CaCu5-type LaNi5: theory against experiment

### Young's modulus
| source | value | notes |
|---|---|---|
| rVV10 | 151 GPa | calculated |
| optB86b-vdW | 163 GPa | calculated |
| optB88-vdW | 151 GPa | calculated |
| RPBE | 143 GPa | calculated |
| r²SCAN+D4 | 169 GPa | calculated |
| revPBE+D3 | 182 GPa | calculated |
| PBE | 154 GPa | calculated |
| BEEF-vdW | 145 GPa | calculated |
| BLYP | 122 GPa | calculated |
| r2SCAN | 164 GPa | calculated |
| vdW-DF3-opt2 | 160 GPa | calculated |
| r²SCAN+D3 | 173 GPa | calculated |
| PBE+D3 | 173 GPa | calculated |
| HSE06+D3 | 164 GPa | calculated |
| expt. | 162.8 GPa | 0 K, resonant ultrasound |